DFT results

compound, symmetry, system, lab value, functional, remark, result
TlC2O2, C2/m, -, -, r²SCAN+rVV10, -, static dielectric constant κ 10.2
cubic sodium tungstate, -, -, -, r²SCAN+rVV10, -, magnetic moment 0.00 Bohr magnetons per atom
In2PAs, P3m1, "(11-20) surface, 8.4 Å film", -, PBEsol, -, computed smallest valence-to-conduction band gap at the same k-point 1.295 eV
tetragonal Ruddlesden-Popper Sr3Hf2O7, I4/mmm, -, -, HSE06, -, computed smallest valence-to-conduction band gap at the same k-point 5.479 eV
cubic aluminum phosphide, -, uniaxial [001] strain of +2.4%, unstrained AlP (F-43m): band gap 2.45 eV (300 K), HSE06@PBE, -, computed E_gap 2.20 eV
AlF3, Pm-3m, -0.75% biaxial strain in the (111) plane, unstrained AlF3 (R-3c): static permittivity 6, PBEsol, -, static dielectric constant κ 4.7
10^19.62 cm⁻³ Be-doped BP from growth at 1100 °C and anion share 0.6, -, -, -, VASP (PBEsol with hybrid band edges), -, log₁₀(p/cm⁻³) 19.62; acceptor binding energy 0.0792 eV; log₁₀ of the solubility C_sol in cm⁻³ 18.78; supersaturation expressed as a chemical potential difference 0.471 eV
TaW2Mo2, Cm, -, -, MS2, doubtful: it includes the strain energy of another functional's geometry, enthalpy of formation -0.09 eV per atom
rock-salt YN, Fm-3m, "(110) surface, 20.8 Å film", "bulk YN (Fm-3m): smallest direct gap 1.45 eV (powder, optical absorption edge)", HSE06@PBE, "doubtful: the step to a band edge, which was taken from another method's bands, may not hold here", computed smallest valence-to-conduction band gap at the same k-point 1.243 eV
Cs2RbNiO3, Amm2, -, -, r²SCAN, -, density 4.62 g/cm3; energy relative to competing phases 41 meV atom⁻¹; E_coh 3.43 eV per atom
HfZr6Sn3B8, P-6m2, -, -, PBEsol, -, magnetic moment 0.00 Bohr magnetons per atom
CaMn(CO3)2, P2_1/c, -, -, r²SCAN+U, -, computed E_gap 4.38 eV
CsYCdS3, R3m, -, -, r²SCAN, -, enthalpy of formation -1.69 eV per atom
CsAlTe2, C2/c, -, -, HSE06, -, "computed smallest direct band-gap energy Eg,dir 3.08 eV"
ordered Al0.25Sc0.25In0.5N, R-3m, -, -, PBEsol, -, softest optical mode frequency at q = 0 (negative if unstable) 93.61 cm^-1; average high-frequency dielectric constant 8.420; directionally averaged linear coefficient of thermal expansion (CTE) at 300 K 9.838 ppm/°C; CTE perpendicular to c at 300 K 10.16 ppm/°C; linear expansion coefficient α∥c at 300 K 9.185 ppm/°C; average Grüneisen parameter at 300 K 2.038
Ba2Ca(O2)3, P2_1/c, -, -, HSE06, -, "computed smallest direct band-gap energy Eg,dir 4.10 eV"
TaSeS, R3m, -, -, r²SCAN, -, solar-weighted absorptance of a planar surface 62 %; luminous transmittance in daylight (200 nm film) 6 %
CsFeF6, R-3, -, -, r²SCAN+U, -, enthalpy of formation -2.27 eV per atom
CrB-type SrGe, Cmcm, -, volume 28.46 Å³/atom (diffraction), PBEsol, -, atomic volume 27.9 A^3/atom
Li7Sn, Fm-3m, -, -, PBE, -, density 1.86 g/cm3; E_coh 1.97 eV per atom; D(EF) 0.39 per eV per atom
AlBN2, R3m, uniaxial [0001] strain of +0.5%, -, PBEsol, -, "ΔE vs. the undeformed cell 0.380 meV atom⁻¹; σ (uniaxial, tension positive) 3.178 GPa"
Ca2CoAlO5, P1, -, -, r²SCAN, -, density 3.91 g/cm3; E_coh 5.68 eV per atom
Na2ZnSnSe4, I-4, -, -, the Wannier-Mott model (on r²SCAN's masses and permittivity), -, exciton Bohr radius (Wannier-Mott model) 15.2 Å; exciton binding energy in the hydrogenic Wannier model 0.092 eV
BaPt2Bi2, P4/nmm, element: Pt, -, "r²SCAN, initial state alone", -, site-averaged Pt 4f7/2 BE (initial-state approximation) 70.58 eV; largest initial-state Pt 4f7/2 core-level shift between any two sites 0.36 eV